Computed values

According to DFT (r2SCAN), Ti<sub>3</sub>Mo<sub>2</sub>C<sub>3</sub>N<sub>2</sub> (R-3m) has a B<sub>0</sub> of 317 GPa.

According to r²SCAN+rVV10, NaSrSb (P-62m) has a B<sub>0</sub> of 33 GPa.

According to DFT (r2SCAN), Sr<sub>2</sub>AuSb (Fm-3m) has a B<sub>0</sub> of 41 GPa.

At the DFT (r2SCAN) level, Ag2Zn2TeO6 (C2/m) shows a B<sub>0</sub> of 77 GPa.

In experiments on YPO4 (zircon, I41/amd), the bulk modulus is 149 GPa (300 K, synchrotron powder XRD). At the DFT (r2SCAN) level, yttrium orthophosphate (P2<sub>1</sub>/c) shows a B<sub>0</sub> of 136 GPa.

At the r²SCAN+U level, Ag<sub>2</sub>Mn<sub>2</sub>Fe(PO<sub>4</sub>)<sub>3</sub> (C2) shows a B<sub>0</sub> of 123 GPa.

At the DFT (r2SCAN) level, MgBeSe<sub>2</sub> (Pna2<sub>1</sub>) shows a B<sub>0</sub> of 62 GPa.

At the DFT (r2SCAN) level, BaMg9Ag3 (C2/m) shows a B<sub>0</sub> of 43 GPa.